Computed values

Be3HgTe4 in I-42m, tetragonal / DFT-r2SCAN / magnetic moment: 0.0 μB per atom
MnHg2Br6 in P-31m, trigonal / r2SCAN+rVV10 / heat of formation: -0.7 eV atom⁻¹
Ti3TlC in Pm-3m / DFT-r2SCAN / heat of formation: -0.5 eV atom⁻¹
AlAuCd2Te4 in I-42m, tetragonal / r2SCAN+rVV10 / volume per atom: 32 Å^3/atom
Gd2Fe2SiC in Immm / PBEsol+DMFT at 600 K with a fixed double counting / relative DMFT spectral weight of the magnetic ions at the poorer gap edge (taken as 0 for no gap or a gap set by a wide band): 0.0 %
InB2N2P in P3m1, trigonal / HSE03 / computed minimum vertical band gap: 1.046 eV
NbInO3 in I-42d, tetragonal / DFT-r2SCAN / mass density: 5.64 g/cm³ / cohesive energy E_c: 5.76 eV atom⁻¹ / N(E_F): 0.026 per eV per atom
BCl3 in P63/m, hexagonal / r2SCAN+rVV10 / bulk modulus: 8 GPa
Os2HfGa in Fm-3m / DFT (LDA) / attenuation length at a wavelength of 30.4 nm from time-dependent DFT: 12.6 nm / attenuation length at a wavelength of 58.4 nm from time-dependent DFT: 7.7 nm / TD-DFT reflectivity R at λ = 30.4 nm: 1.66 % / TD-DFT reflectivity R at λ = 58.4 nm: 22.9 %
UO3 in P4/mbm, no spin / DFT-r2SCAN / volume per atom: 18 Å^3/atom [experiment: UO3 (Pm-3m): volume 17.82 Å³/atom (diffraction)]
ReK5O6 in C2/m, monoclinic / DFT-r2SCAN / magnetic moment: 0.0 μB per atom
zinc-blende BAs, at 2.5 GPa / GLLB-SC / orientationally averaged effective hole mass (harmonic average): 0.232 m₀
ordered W0.5Mo0.5Se2 in Pmmn, orthorhombic, freestanding sheet, 1 layer / PET-MAD-S 1.6+D3(BJ) (machine-learned potential) / cleavage energy E_cl: 0.4 J m-2
TaCsN2 in I-42d, tetragonal / r2SCANh / magnetic moment: 0.0 μB per atom
SnHgCa in P-62m, hexagonal / PET-OMAD, quasi-harmonic to first order, on a structure that the potential relaxed and DFT didn't / orientationally averaged coefficient of linear thermal expansion α at 300 K from a machine-learned interatomic potential: 27.7 ppm/°C / lattice thermal expansion coefficient (1/a)(da/dT) at 300 K with an ML potential: 17.9 ppm/°C / linear thermal expansivity parallel to b at T = 300 K (machine-learned force field): 17.9 ppm/°C / axial thermal expansivity (1/c)(dc/dT) at 300 K from an ML potential: 47.1 ppm/°C
L-SbOF in Pnma, orthorhombic / r2SCAN+rVV10 / highest zone-centre vibrational wavenumber excluding the longitudinal-optical (LO) shift: 640 1/cm / wavenumber of the most intense Raman band in the 120–400 cm⁻¹ region: 229 1/cm / Raman efficiency of the most intense line between 120 and 400 cm⁻¹: 159.4 10⁻⁹ per cm and steradian / total Raman scattering efficiency in the 120–400 cm⁻¹ range (excluding LO modes): 531.8 10⁻⁹ per cm and steradian / Raman area ratio A_peak/A_total (strongest peak within 120–400 cm⁻¹ over full spectrum): 15 %
RhOF in Pmn21, orthorhombic / DFT-r2SCAN / modulus of elasticity in shear: 61 GPa / Young's modulus (Y): 162 GPa
wurtzite CdTe / DFT-PBEsol / energy relative to zinc blende: 4.02 meV atom⁻¹
Fe2PBr in P4mm, tetragonal, freestanding sheet, 3 layers / PBE+rVV10L / density of states within about 0.2 eV of the Fermi energy: 0.641 states/eV per atom / spin polarization near E_F: -15.93 % / maximum atom-resolved spin moment: 2.316 μ_B
Ga3Er5 in P63/mcm, hexagonal / DFT-r2SCAN (remark: 4f moments left out) / max. atomic moment: 0.06 μ_B / saturation magnetisation μ_0M_s: 0.05 T / unsigned degree of spin polarisation at E_F: 0.0 %
ordered HgTe0.5S0.5 in I-42d, tetragonal / r2SCAN+rVV10 / volume per atom: 30 Å^3/atom
Rb2H2TeO5 in P-1, triclinic / DFT-r2SCAN / mass density: 4.12 g/cm³ / cohesive energy E_c: 3.66 eV atom⁻¹
A15 Mo3Si / PET-OMat-S (machine-learned potential) / heat of formation: -0.3 eV atom⁻¹ [experiment: formation enthalpy -116.5 kJ/mol (cubic)]
SnMgTeO6 in P312, trigonal / DFT-PBE / heat of formation: -1.5 eV atom⁻¹
Pt3Cs2O4 in Fmmm, orthorhombic / DFT-HSE06 / computed min. direct gap: 2.90 eV / mass density: 7.99 g/cm³
rutile SnO2 in P42/mnm / an independent-particle absorption spectrum (r2SCAN+rVV10, shifted to HSE06's gap) / refractive-index anisotropy at 589 nm: 0.074 / real part of the complex refractive index at 589 nm: 1.97 / computed absorption onset relative to the band gap: 0.79 eV [experiment: size of the birefringence 0.096 (cassiterite (tetragonal)), refractive index 1.997 (at 589 nm)]
α-quartz SiO2 in P3121, at 4 GPa / DFT-PBEsol / volume per atom: 12 Å^3/atom [experiment: SiO2 (P3121) at ambient pressure: volume 12.62 Å³/atom (diffraction)]
NaCl-type YS / DFT-PBEsol (remark: doubtful) / electron-phonon coupling constant λ: 0.609
La3Mn4O12 in I4/mmm / DFT-r2SCAN / mass density: 6.25 g/cm³ / cohesive energy E_c: 5.85 eV atom⁻¹ / N(E_F): 0.07 per eV per atom
γ-TiAl in P4/mmm, -3% biaxial strain in the (001) plane / DFT-PBEsol (remark: doubtful) / strain energy: 14.98 meV atom⁻¹
PHI2 in P-1, triclinic / optB86b-vdW / heat of formation: 0.0 eV atom⁻¹
AlV4 in I4/mmm, tetragonal / DFT-r2SCAN / modulus of elasticity in shear: 67 GPa / Young's modulus (Y): 174 GPa